DFT results

Q: What does r2SCAN+rVV10 give for fcc Pd(100)/trigonal SnSe2(0001) (remark: this method failed a lab check: work of separation)?
A: The work of separation (WoS) is 2.15 J m⁻².

Task: estimate the r²SCAN result for the Lu–Cd2SeTe(110) interface.
Answer: interfacial energy σ -2.75 J m⁻²

Q: What does strained cells' levels (r2SCAN, without spin-orbit coupling) give for orthorhombic Ag2In2S5Zn (C2221, no. 20) (temperature: 900, bands: hse06, carriers: holes, doping: 19)?
A: The valence-band deformation potential is 2.3 eV.

Task: estimate the r²SCAN result for olivine-type Ca2S4Si.
Answer: Fröhlich α (electrons) 2.55 and binding energy of the electron polaron 107 meV

Task: estimate the r2SCAN+U+rVV10 result for monoclinic Cl8Ga2Ni (C2/c, no. 15).
Answer: average atomic basin volume of nickel from Bader analysis 10.2 Å^3, average atomic basin volume of gallium from Bader analysis 10.9 Å^3 and average atomic basin volume of chlorine from Bader analysis 29.6 Å^3

Task: estimate the r2SCAN+U result for monoclinic Cr3CuO8 (C2/m, no. 12) (at 300 K).
Answer: lattice thermal conductivity along the a axis 3.9 W/mK, phonon thermal conductivity along b 4.9 W/mK and phonon thermal conductivity parallel to c 2.3 W/mK

Task: estimate the r2SCAN+rVV10 with HSE06 band edges result for Amm2 BaTiO3(010) on Pnma SrY2O4(001).
Answer: barrier height for holes going from the film to the substrate -0.11 eV and barrier height for electrons going from the substrate to the film -1.90 eV

Task: estimate the r²SCAN result for tetragonal Li4O5Pa (I4/m, no. 87).
Answer: dNN(Li–O) 2.02 angstrom and dNN(Pa–O) 2.09 angstrom

Task: estimate the HSE06 result for orthorhombic CuKSe3Zr (Cmcm, no. 63).
Answer: computed VBM–CBM gap 1.01 eV
In the lab, it shows a band gap of 0.9 eV (powder, diffuse reflectance).

Task: estimate the r²SCAN result for monoclinic Y3CmS6 (P21/m, no. 11).
Answer: total moment μ_tot 0.00 μB per formula unit

Q: What does r2SCAN+U give for monoclinic Br5KPu (C2/c, no. 15)?
A: The potassium electric field gradient (Vzz) is -0.32 ×10²¹ V/m², the ηQ(K) is 0.39, the unsigned quadrupole coupling constant (QCC) of K is 0.462 MHz and the highest ν_NQR(K) is 0.237 MHz.

Q: What does r2SCAN+rVV10 give for C12H10BrCuN6 (P-1)?
A: The effective mass mn* for electrons 14° away from [011] is 1.1 m_e, the effective mass mn* for electrons 7° away from [11−1] is 3.9 m_e and the effective mass mn* for electrons 24° away from [101] is 6.1 m_e.

Task: estimate the r2SCAN shifted to the HSE06 gap + SOC result for Rb2AcBiSe4 (P2/m).
Answer: n∞ 2.59, optical dielectric constant 6.71, refractive index at 589 nm 3.16, optical anisotropy Δn in the long-wavelength limit 0.258, optical anisotropy Δn (589 nm) 0.642 and direct-transition absorption onset at α = 1 × 10⁴ cm⁻¹ 2.10 eV

Task: estimate the r²SCAN result for rhombohedral Be3Co4V (R-3m, no. 166) (remark: the magnetic order is undecided).
Answer: total magnetic moment per atom 0.00 μB/atom

Task: estimate the r²SCAN result for monoclinic CIr2La6 (P21/c, no. 14).
Answer: 5d orbital population per La atom (occupied states) 2.1, occupied La 5d band center relative to the Fermi level -1.89 eV, 4f orbital population per La atom (occupied states) 0.2, occupied La 4f band center relative to the Fermi level -1.81 eV, 5d orbital population per Ir atom (occupied states) 8.0 and occupied Ir 5d band center relative to the Fermi level -2.63 eV

Q: What does HSE06 give for a random alloy of YV0.75Al0.25O3 (Pnma, no. 62)?
A: The computed VBM–CBM gap is 2.54 eV.

Q: What does r2SCAN+U give for monoclinic F5LaMn (C2/c, no. 15)?
A: The shear modulus μ is 24.0 GPa, the Young's modulus E is 65.2 GPa, the Poisson's ratio ν is 0.36, the ρ is 3.96 g cm⁻³, the bulk modulus (K) is 77.5 GPa and the universal anisotropy index (5G_V/GR + KV/KR − 6) is 6.0.

Task: estimate the r²SCAN result for Sc6Rh7Al16 (Fm-3m).
Answer: average volume per atom 16.0 Å³ per atom

Q: What does r²SCAN give for orthorhombic AlLaRu (Pnma, no. 62)?
A: The plasma energy ħω_p is 3.57 eV, the Fermi velocity vF (rms) is 4.24 ×10⁵ m/s, the interconnect figure of merit ρλ is 17.5 ×10⁻¹⁶ Ω m², the plasma frequency along the direction where it is lowest is 2.99 eV, the largest principal value of ωp is 4.04 eV and the ρ × λ (best axis) is 12.2 ×10⁻¹⁶ Ω m².

Q: What does r2SCAN+rVV10 with HSE06 band edges give for rhombohedral ordered CdSe0.2S0.8 (R3m, no. 160)?
A: The p-type doping limit above the VBM is -0.22 eV and the n-type Fermi-level limit below the conduction band edge is -0.74 eV.

Task: estimate the PBEsol result for orthorhombic InLa6Pb3 (Pmm2, no. 25).
Answer: ρ 8.071 g cm⁻³, mean nearest-neighbour (NN) spacing 3.249 angstrom, lattice constant a 5.002 angstrom and average Pb-site bond length (9 nearest neighbors) 3.352 angstrom

Q: What does r2SCAN+rVV10 give for SnSe5 (C2/m)?
A: The in-plane conduction-band effective mass is 0.27 m_e, the DOS effective mass md* of the conduction band is 0.51 m_e, the NC (300 K) is 9e+18 cm^-3, the E_CB2 − E_CB1 is 1.25 eV, the effective mass of a hole (m*h) is 0.57 m_e and the in-plane hole effective mass m*h,∥ is 0.50 m_e.

Task: estimate the r²SCAN result for SrInAsO (P63mc).
Answer: 5s orbital population per In atom (occupied states) 0.9, normalized first moment of the occupied In 5s projected density of states about the VBM -5.84 eV, 5p orbital population per In atom (occupied states) 1.5, normalized first moment of the occupied In 5p projected density of states about the VBM -4.07 eV, 4s orbital population per As atom (occupied states) 1.6 and normalized first moment of the occupied As 4s projected density of states about the VBM -10.17 eV

Task: estimate the r2SCAN+rVV10 result for Sc2BiTe (Pbcm).
Answer: shear modulus μ 40.5 GPa, Young's modulus E 101 GPa, Poisson's ratio ν 0.25, ρ 6.71 g cm⁻³, bulk modulus (K) 66.3 GPa and universal anisotropy index (5G_V/GR + KV/KR − 6) 0.63

Task: estimate the DD-RSH-CAM result for a missing tellurium atom in tetragonal Ga2Se2Te (I41md, no. 109) (remark: further charges may be stable).
Answer: (+2/0) CTL above the VBM 0.49 eV, (+2/0) CTL below the CBM 2.46 eV, (0/-1) CTL above the VBM 1.91 eV, (0/-1) CTL below the CBM 1.04 eV, (-1/-2) CTL above the VBM 2.11 eV and (-1/-2) CTL below the CBM 0.84 eV

Q: What does HSE06 give for oxygen-site nitrogen adjacent to a missing zinc atom in monoclinic GaInO4Zn (P2/m, no. 10) (an ordered alloy) (remark: N_O–v_Zn can rearrange into a lower defect; shallow levels aren't counted)?
A: The lowest charge at which the defect is stable is -2 e.

Q: What does r²SCAN give for B on C's site next to interstitial F in 4H-SiC (P63mc) (remark: B_C–F_i(+4) may not be converged)?
A: The metastable (+4/+3) CTL above the VBM is 0.34 eV.

Task: estimate the r²SCAN result for cubic GaSe8Ta4 (F-43m, no. 216).
Answer: N_4s(EF) of Ga in states/(eV·Ga atom) 0.010, N_4p(EF) of Ga in states/(eV·Ga atom) 0.11, N_5d(EF) of Ta in states/(eV·Ta atom) 1.46 and N_4p(EF) of Se in states/(eV·Se atom) 0.11

Task: estimate the r²SCAN result for monoclinic K2Pb4Ra (C2/c, no. 15).
Answer: potassium electric field gradient (Vzz) 1.62 ×10²¹ V/m², ηQ(K) 0.63, unsigned quadrupole coupling constant (QCC) of K 2.36 MHz, highest ν_NQR(K) 1.26 MHz and radium electric field gradient (Vzz) -7.98 ×10²¹ V/m²

Q: What does r2SCAN+U give for Sr3Co2O4Cl2 (I4/mmm)?
A: The electron mass m* in the basal (ab) plane is 1.4 m_e and the c-axis electron effective mass is 34 m_e.

Task: estimate the r²SCAN result for ZrMnSb (F-43m).
Answer: max. atomic moment 2.81 μB, magnetisation μ0M 0.37 T, spin polarization ratio at the Fermi energy (absolute value) 96 % and E(lowest non-FM order) − E(FM) 92 meV per magnetic atom

Q: What does r2SCAN with HSE06 band edges give for lanthanum-site magnesium in trigonal BLaO5Si (P31, no. 144) (remark: further charges may be stable)?
A: The (0/-1) CTL above the VBM is 1.65 eV and the (0/-1) CTL below the CBM is 5.52 eV.